MoSi2 (moly disilicide) in Cmcm by vdW-DF2 => frequency of the lowest Γ-point optical mode (negative values denote imaginary frequencies) 122.2 cm⁻¹
Rb3Tl3CrBr8 in C2/m by r2SCAN+U+rVV10 => spontaneous magnetization 0.080 T
Gd6As2P3Te in C2/m by r²SCAN => N(E) within ~0.4 eV of EF 0.208 states/eV per atom, degree of spin polarisation around EF 15.00 %, Hill-averaged shear modulus GH 54.56 GPa, Hill-averaged Young's modulus 133.3 GPa, max. atomic spin moment ms 7.059 μ_B, Poisson's ratio (Voigt–Reuss–Hill average) 0.222
TiTa2Mo3 in P4/mmm by r²SCAN => N(E) within ~0.2 eV of EF 1.104 states/eV per atom
Ta2SiO7 in P2/c by r2SCAN+rVV10 => net magnetic moment μ 0.0 μB/atom
Bi2CN2O2 in P-3m1 by r²SCAN (remark: without LO-TO splitting) => ω_max(Γ) 2079 cm⁻¹
ScGaCr2O6 in R3, 300 K by r2SCAN+U => a-axis phonon thermal conductivity κph 17 W/mK, κ_lat (b axis) 17 W/mK, phonon thermal conductivity parallel to c 16 W/mK
SiPI in Pca2_1 by r2SCAN+rVV10 => EFG Vzz (Si) 2.48 ×10²¹ V/m², electric field gradient asymmetry η at the silicon nucleus 0.22, EFG Vzz (P) -6.72 ×10²¹ V/m², electric field gradient asymmetry η at the phosphorus nucleus 0.11, EFG Vzz (I) 73.6 ×10²¹ V/m², electric field gradient asymmetry η at the iodine nucleus 0.04
ilmenite-type ZnSnO3 in R-3 by mBJ => calculated maximum bandgap in the neighbourhood of the Fermi energy 3.400 eV, calculated energy gap between occupied and unoccupied states 3.400 eV [observed: optical gap = 3.7 eV (at an unstated temperature, by optical absorption)]
ordered Ga0.25Al0.75N in Pmn2_1, V(N), 4b (0.24, 0.66, 0.38) by r2SCAN with HSE06 band edges => emission FWHM at room temperature for hole capture in charge state 0 0.57 eV
ordered Ga0.75Al0.25N in R3m, V(Ga)^0 (site 3 of 3), 32-atom host supercell by PBEsol => total spin moment per cell 3 μ_B, max. atomic spin moment ms 0.536 μ_B
Ba2MgNiIn6 in R-3m by r²SCAN => plasma energy ħω_p 3.11 eV, Fermi-surface rms average of vF 5.00 ×10⁵ m/s, λ × ρ0 27.6 ×10⁻¹⁶ Ω m², minimum plasma frequency 2.68 eV, ħω_p (max) 3.30 eV, ρ × λ (best axis) 24.7 ×10⁻¹⁶ Ω m²
FeCr2IrO8 in Cmmm by r2SCAN+U => E_form -1.6 eV per atom
Nb5Sb4 in I4/m, (100) surface, ending in Sb over Nb by r²SCAN => outward relaxation of surface Sb atoms relative to the slab center 0.46 Å
Ba3LaAl2O8 in P2/c by r²SCAN => Al–O nearest-neighbor distance 1.76 Å, La–O nearest-neighbor distance 2.36 Å, Ba–O nearest-neighbor distance 2.53 Å
α′-Ag3In in Pm-3m, uniaxial strain ∥ [110]: +2.4%, transverse dimensions constant by PBEsol => N(E) within ~0.2 eV of EF 0.294 states/eV per atom, mean Fermi velocity ⟨vF⟩ 12.34 10⁵ m/s, strain energy 4.268 meV/atom, axial stress under uniaxial loading (tensile positive) 3.174 GPa
YAg6Ge2 in P4/mmm by r²SCAN => average QTAIM charge of Y 1.73 e, average QTAIM charge of Ag -0.08 e, average QTAIM charge of Ge -0.62 e
La2ZnSb4 in P-4m2 by r2SCAN+rVV10 => density 6.93 g/cm^3, energy relative to competing phases -44 meV/atom, cohesive energy 3.99 eV per atom, DOS at the Fermi level 0.37 per eV per atom
Mn3Te in Cmcm by r²SCAN (remark: the magnetic order is undecided) => net magnetic moment μ 0.7 μB/atom
HfBe in Cmcm, (001) surface, ending in HfBe over HfBe by r²SCAN => isotropic part of the surface stress tensor (positive for tension) 2.6 N/m
SnGeSeTe3 in Cmc21 by r2SCAN+D3(BJ) => density 6.082 g/cm^3, mean distance to the closest neighbouring atom 2.680 Å, unit-cell edge length a 4.080 Å, cell parameter along the b axis 15.19 Å, lattice parameter c 11.51 Å, average Sn-site bond length (8 nearest neighbors) 3.145 Å
KAg2InCl6 in R3 by r2SCAN+rVV10 => EFG Vzz (K) 0.67 ×10²¹ V/m², electric field gradient asymmetry η at the potassium nucleus 0.00, magnitude of e²qQ/h at the K site 0.982 MHz, highest nuclear quadrupole resonance frequency of potassium 0.491 MHz, EFG Vzz (In) -0.40 ×10²¹ V/m², electric field gradient asymmetry η at the indium nucleus 0.00
YRhGe3 in I4mm by r²SCAN => product of resistivity and electron mean free path along the least favourable axis 21.7 ×10⁻¹⁶ Ω m²
FrLa3F10 in Fm-3m by r2SCAN shifted to the HSE06 gap with spin–orbit coupling => direct absorption edge (α = 10 μm⁻¹) 9.25 eV, absorption coefficient at 589 nm from direct transitions 0.00 per μm, ideal solar cell efficiency η (thickness L = 0.5 μm, direct absorption) 0.0 %